RaGa2Br6 (R3, rhombohedral), nanosheet, 2 layers
functional: rVV10
cleavage energy Ecl: 0.21 J/m²

alpha-NbO2 (I41/a), holes
functional: r2SCAN + spin-orbit coupling
remark: The undoped crystal's own electrons and holes change the coefficient by 10 μV/K or more up to 10¹⁹ per cm³ at 600 K and up to 10²⁰ at 900 K, and the second set's often at heavier doping and lower temperature too. Those values, of which some even have their sign reversed, hang on the gap, and on giving electrons and holes the same relaxation time. r2SCAN usually makes a gap too narrow. HSE06 gives these bands a gap of 1.49 eV; The holes are so heavy that they may hop rather than move in bands, which the calculation assumes
Seebeck coefficient α for a doping density of 1e+18/cm³ at 600 K: -97 uV/K
Seebeck coefficient α for a doping density of 1e+19/cm³ at 600 K: 560 uV/K
Seebeck coefficient α for a doping density of 1e+20/cm³ at 600 K: 436 uV/K
Seebeck coefficient α for a doping density of 1e+21/cm³ at 600 K: 244 uV/K

C14H14N4S4 (C2/c, monoclinic)
functional: r2SCAN+rVV10
S 3p electron count per atom (filled states): 3.8
centre of gravity of the occupied S 3p states with respect to the top of the valence band: -3.31 eV

stannite Cu2HgGeS4, neutral germanium vacancy, Ge-rich
functional: r2SCAN meta-GGA
unrelaxed E_form: 3.86 eV

Rh4Ir6NiRu (P-1)
functional: HSE06 hybrid DFT
remark: doubtful: it includes the strain energy of another functional's geometry
ΔHf: 0.03 eV atom⁻¹

PdSnSb (P21/c), 121Sb Mössbauer spectrum
functional: r2SCAN meta-GGA
Sb isomer shift relative to InSb: -0.73 mm/s
Sb quadrupole coupling constant: -4.56 mm/s
EFG Vzz (Sb): 10.4 ×10²¹ V/m²
asymmetry parameter of the electric field gradient at Sb: 0.28

perovskite potassium magnesium fluoride
functional: r2SCAN+U, scaled to measurement
photoluminescence (PL) emission energy of divalent manganese from r2SCAN with a Hubbard U correction: 2.03 eV

InAlO3 (P63/mmc, hexagonal), oxygen vacancy, site 4f at 1/3 2/3 0.09
functional: r2SCAN with HSE06 band edges
remark: further charges may be stable
ZPL position for hole capture by a center of charge +1: 2.43 eV
Franck–Condon shift for hole capture at charge +1: 0.98 eV
mean energy of the phonons coupled to hole capture by a centre of charge +1: 51 meV
lower limit of the Huang-Rhys parameter for hole capture at q = +1: 19.2
classical activation energy for non-radiative capture of a hole by the defect with charge +1: 0.54 eV

CuCoO3 (R-3, rhombohedral), at 600 K
functional: r2SCAN+U
third-order anharmonic force in classically sampled thermal configurations as a percent of the harmonic force: 18
Γ_4ph as a percentage of Γ_total for heat-carrying phonons: 5
coherences' conductivity κC as a percentage of total lattice thermal conductivity: 2

Ag2Sn2Te3 (P21/c, monoclinic)
functional: r2SCAN+rVV10
mean atomic volume: 28.9 Å³/atom

Ge2W9O27 (Cm)
functional: r2SCAN+U
ΔHf: -2.05 eV atom⁻¹

TlIn2SnBr5 (Cmc21, orthorhombic)
functional: r2SCAN+rVV10
EFG Vzz (Tl): -10.1 ×10²¹ V/m²
asymmetry parameter of the electric field gradient at Tl: 0.93
EFG Vzz (Sn): -1.17 ×10²¹ V/m²
asymmetry parameter of the electric field gradient at Sn: 0.77

NaEuP4O12 (P21/c, monoclinic)
functional: r2SCAN meta-GGA
convex hull distance ΔE_hull: 0.0 meV atom⁻¹
cohesive energy of the solid: 5.38 eV atom⁻¹
calculated density: 3.51 g cm⁻³

Nb5WPb2 (P4mm, tetragonal)
functional: r2SCAN meta-GGA
ΔHf: 0.13 eV atom⁻¹

TiNi2 (Fd-3m, cubic)
functional: HSE06 hybrid DFT
mean density of states in a window of roughly ±0.2 eV centred on EF: 0.538 states/eV per atom

LaNiO2 (P4/mmm, tetragonal), at 300 K
functional: r2SCAN+U
third-order anharmonic force in classically sampled thermal configurations as a percent of the harmonic force: 19
Γ_4ph as a percentage of Γ_total for heat-carrying phonons: 9
coherences' conductivity κC as a percentage of total lattice thermal conductivity: 4

C8H12N8O5 (P-1, triclinic)
functional: r2SCAN+rVV10 shifted to the HSE06 gap
n(0): 1.76
electronic contribution to the dielectric constant: 3.09
refractive index at 589 nm: 1.80
static electronic birefringence: 0.461
refractive-index anisotropy at 589 nm: 0.512
constringence: 24

YCuGeS3 (P21/m, monoclinic), on the lattice of YCuSnS3
functional: HSE06 hybrid DFT
computed E_gap: 1.82 eV

C18H6Mg3O12 (R-3, rhombohedral)
functional: r2SCAN + spin-orbit coupling
SOC-induced valence-band spin splitting: 0.00 meV
k-linear spin-splitting coefficient of the valence band: 0.00 eV Å
spin-orbit-induced spin splitting in the conduction band: 0.00 meV
CB spin-splitting coefficient α: 0.00 eV Å

Pd3InBi2 (Cmcm, orthorhombic)
functional: r2SCAN meta-GGA
EFG Vzz (In): 5.10 ×10²¹ V/m²
asymmetry parameter of the electric field gradient at In: 0.91
In quadrupolar coupling magnitude: 95.2 MHz
highest zero-field quadrupole resonance frequency of the In nuclei: 14.8 MHz
EFG Vzz (Bi): 9.18 ×10²¹ V/m²
asymmetry parameter of the electric field gradient at Bi: 0.51

Sb2Se3 (antimony selenide) (P-3m1, trigonal)
functional: rev-vdW-DF2
mean atomic volume: 27.8 Å³/atom
experimental value: Sb2Se3 (Pnma): volume = 26.92 Å³/atom (diffraction)

SrZr4(AsO4)6 (R-3, rhombohedral)
functional: r2SCAN meta-GGA
C15: -1.5 GPa

Sr3GeO5 (P4/ncc, tetragonal), germanium vacancy, in the growth that favours it most
functional: r2SCAN with HSE06 band edges
formation energy at the VBM for charge state +2: 2.19 eV
formation energy at the VBM for charge state +1: 2.78 eV
formation energy at the VBM for charge state 0: 3.64 eV
formation energy at the VBM for charge state -1: 5.54 eV
formation energy at the VBM for charge state -2: 7.46 eV
formation energy at the VBM for charge state -3: 9.87 eV

RbMg4P2Bi (P4/mmm, tetragonal)
functional: r2SCAN+D3(BJ)
computed E_gap: 0.93 eV

Lu24Cu7FeO48 (P-1, triclinic)
functional: r2SCAN+U
remark: the magnetic order is undecided
total magnetic moment per atom: 0.04 μB per atom

Cu2CdGeSe3S (Cm, monoclinic), nitrogen at the sulfur position, in the growth that favours it most
functional: r2SCAN with HSE06 band edges
formation energy at the VBM for charge state 0: 3.05 eV
formation energy at the VBM for charge state -1: 3.10 eV

Co3Ge (I4/mmm)
functional: DFT (PBEsol)
computed E_gap: 0.00 eV

Y3RhGa3 (C2/m, monoclinic)
functional: r2SCAN meta-GGA
average Bader charge of Y: 1.62 e
average Bader charge of Rh: -1.45 e
average Bader charge of Ga: -1.13 e

Zr3Ag2Ga4 (C2/m, monoclinic)
functional: r2SCAN meta-GGA
Ga–Ga nearest-neighbor distance: 2.53 Å
shortest Ag–Ga distance: 2.54 Å
shortest Zr–Ga distance: 2.90 Å

Li2CaThTe4 (P2/m)
functional: r2SCAN+rVV10
convex hull distance ΔE_hull: 20 meV atom⁻¹
cohesive energy of the solid: 4.17 eV atom⁻¹
calculated density: 5.53 g cm⁻³
ΔHf (incl. SOC): -1.433 eV atom⁻¹

Cu2GeTe3 (Immm)
functional: r2SCAN meta-GGA
ΔHf: 0.02 eV atom⁻¹
experimental value: Cu2GeTe3 (phase not stated): formation enthalpy = -92 kJ/mol, or -0.159 eV/atom (298 K, EMF)

V2Se5 (C2/c, monoclinic)
functional: HSE06 hybrid DFT
remark: doubtful
mean atomic volume: 21.8 Å³/atom